Simulation summary

* Y4Al3Sn (Pmm2): r2SCAN meta-GGA mean Bader charge (Y) 1.51 e, mean Bader charge (Al) -1.28 e, mean Bader charge (Sn) -2.22 e
* Fr2RuF6 (P-3m1): r2SCAN meta-GGA nearest neighbours (Ru–F) 1.93 Å, nearest neighbours (Fr–F) 3.21 Å
* Ga4RhBa (Pmma, No. 51): r2SCAN meta-GGA energy of formation -0.55 eV per atom
* NbTiLaO6 (P-31c, No. 163): GGA-PBEsol energy of formation -3.16 eV per atom
* Nb4AuSnC2 (P-6m2): r2SCAN meta-GGA absorption of a small sphere in water (400 to 700 nm) 14 μm²/μm³, absorption of a small sphere in water (700 to 1350 nm) 3.9 μm²/μm³
* Sc2AsBi (P63/mmc, No. 194), at p = 1.5 GPa: TM density of states within about 0.2 eV of the Fermi level 0.397 states/eV per atom
* Ga4ZnPd3Sr2 (P-4m2, No. 115): r2SCAN meta-GGA colour CIELAB (L*) 86, colour CIELAB (a*) -5, colour CIELAB (b*) 6, colour CIELAB (C*) 8
* Rh5SiGe2 (Pmc21, No. 26): HSE06 hybrid DFT volume 13.7 Å³ per atom
* InCd3Ba2 (Cm, No. 8): r2SCAN meta-GGA field gradient Vzz (In) 2.42 ×10²¹ V/m², field gradient's asymmetry (In) 0.31, quadrupole coupling size (In) 45.2 MHz, highest NQR line (In) 7.47 MHz
* W2S3Te (C2/m, No. 12), 2D slab, 3L: rVV10 calculated smallest direct gap 1.305 eV
* PbSn0.75Zr0.25O3/BaTi0.25Hf0.75O3 heterojunction on BaTi0.25Hf0.75O3(001): a dielectric-dependent hybrid+SOC (remark: this method failed a lab check: barrier for electrons) electron barrier from the first layer into the second 0.223 eV
* SnMgS2 (P4/nmm, No. 129): HSE06 hybrid DFT calculated smallest direct gap 1.399 eV, median energy of the optical transitions 4.404 eV
* AgTl2F8 (C2/m, No. 12): r2SCAN meta-GGA mean Bader basin volume (Tl) 14.7 Å³, mean Bader basin volume (Ag) 15.4 Å³, mean Bader basin volume (F) 14.5 Å³
* Cu2B2Se3S (C2, No. 5): DD-r2SCANH with spin-orbit coupling excess of the least direct gap over the band gap by DD-r2SCANH 0.00 eV
* hexagonal CdS(10-10)/YNiBi(100): r2SCAN+rVV10 work of separation 1.18 J/m², shortest distance across 2.22 Å, interface dipole 0.52 eV
* Fe2Mn3 (P4132, No. 213): r2SCAN meta-GGA plasma frequency 2.14 eV, rms Fermi velocity 1.63 ×10⁵ m/s, resistivity times mean free path 20.1 ×10⁻¹⁶ Ω m², spin polarisation of current 36 %
* AgYCaS3 (C2/m, No. 12): r2SCAN meta-GGA shear modulus 29.4 GPa, Young's modulus 76.7 GPa, Poisson ratio 0.31, density 4.17 g/cm³, hydrostatic bulk modulus 65.8 GPa, universal anisotropy index 0.30
* VB2F8 (C2/m, No. 12): r2SCAN+U+rVV10 shear modulus 11.3 GPa, Young's modulus 29.0 GPa, Poisson ratio 0.28, density 2.96 g/cm³, hydrostatic bulk modulus 15.5 GPa, universal anisotropy index 4.5
* La2GeSi3 (Imm2, No. 44): r2SCAN meta-GGA plasma frequency 4.78 eV, rms Fermi velocity 6.49 ×10⁵ m/s, resistivity times mean free path 15.0 ×10⁻¹⁶ Ω m², lowest plasma frequency 4.60 eV, highest plasma frequency 4.89 eV, resistivity times mean free path along best axis 14.3 ×10⁻¹⁶ Ω m²
* Ga3Ir4Ca2Ge (P-4m2, No. 115): r2SCAN meta-GGA resistivity times mean free path along worst axis 36.4 ×10⁻¹⁶ Ω m²
* TcBiBa2O6 (I4/m, No. 87): r2SCAN meta-GGA distance to the next valence band of its spin 0.00 eV
* SnSe2(0001)/hexagonal MoS2(0001): r2SCAN+rVV10 work of separation 0.285 J/m², shortest distance across 3.48 Å, interface dipole -0.0834 eV
* Co3Cr4(PO4)6 (P-1): r2SCAN+U distance to the next valence band of its spin 0.01 eV
* orthorhombic Nb2Bi2SrO9: HSE06 hybrid DFT calculated least direct gap 3.81 eV [lab value: band gap 3.43 eV (powder, UV-visible absorption edge)]